HSE06 predicts that ZnBeGe$_2$As$_4$ (#112) has a calculated least direct gap of 0.79 eV and a calculated band gap with spin-orbit coupling of 0.33 eV.
In the lab, TlAsS2 (P21/c) shows a band gap of 1.8 eV (lorandite) and a band gap of 2.25 eV (lorandite, single crystal, polarized optical spectroscopy). HSE06 predicts that lorándite TlAsS$_2$ has a calculated least direct gap of 2.39 eV, a calculated band gap with spin-orbit coupling of 2.10 eV and a calculated least direct gap with spin-orbit coupling of 2.29 eV.
HSE06 predicts that bastnäsite-(Ce) (CeCO$_3$F) has a calculated least direct gap of 4.63 eV.
r2SCAN+rVV10 predicts that TbRb$_5$O$_4$ (#59) (remark: 4f levels left out) has a calculated least direct gap of 2.05 eV.
In the lab, Zn2MgO3 (alloy, P63mc) shows a band gap of 3.99 eV (film, optical transmission). r2SCAN predicts that Zn$_2$MgO$_3$ (#44) has a calculated least direct gap of 1.96 eV.
r2SCAN+U predicts that PuCs$_5$O$_6$ (#12) has a calculated least direct gap of 2.44 eV and a calculated band gap with spin-orbit coupling of 1.93 eV.
HSE06 gives MgMn2O4 (Cm) a calculated least direct gap of 2.28 eV.
HSE06 gives Na$_2$P$_3$H (#2) a calculated least direct gap of 1.91 eV.
HSE06 predicts that PbFr$_2$F$_6$ (#164) has a calculated least direct gap of 5.61 eV, a calculated band gap with spin-orbit coupling of 5.21 eV and a calculated least direct gap with spin-orbit coupling of 5.21 eV.
r2SCAN gives GdSb$_2$O$_4$Cl (#123) a calculated least direct gap of 1.91 eV and a calculated band gap with spin-orbit coupling of 1.14 eV.
HSE06 predicts that MoSc$_2$MgO$_6$ (#1) has a calculated least direct gap of 2.02 eV.
HSE06 gives C$_{12}$H$_{12}$CuN$_{12}$ (#15) a calculated least direct gap of 2.71 eV.
HSE06 predicts that C$_5$H$_{11}$N$_2$O$_5$P (#2) has a calculated least direct gap of 4.64 eV and a calculated band gap with spin-orbit coupling of 4.54 eV.
r2SCAN predicts that Zr$_2$HfN$_4$ (#166) has a calculated least direct gap of 1.79 eV.
HSE06 predicts that barysilite-type Pb$_3$Si$_2$O$_7$ has a calculated least direct gap of 3.71 eV, a calculated band gap with spin-orbit coupling of 3.66 eV and a calculated least direct gap with spin-orbit coupling of 3.66 eV.
r2SCAN predicts that TiHfBa$_2$S$_6$ (#166) has a calculated least direct gap of 0.21 eV and a calculated band gap with spin-orbit coupling of 0.21 eV.